At the r2SCAN+D3(BJ) level, tellurantimony (antimony telluride) (shear strain of +2.4% between the [11-20] and [0001] directions) (remark: without LO-TO splitting) shows a highest zone-center phonon frequency of 174 cm⁻¹. In the lab, unstrained Sb2Te3 (rhombohedral layered tetradymite type, R-3m) shows a highest zone-centre phonon of 165.3 cm⁻¹ (single crystal, 300 K, Raman spectroscopy).
At the HSE06 level, Cs2KSnOF5 in I4mm shows a formation energy of -2.6 eV per atom.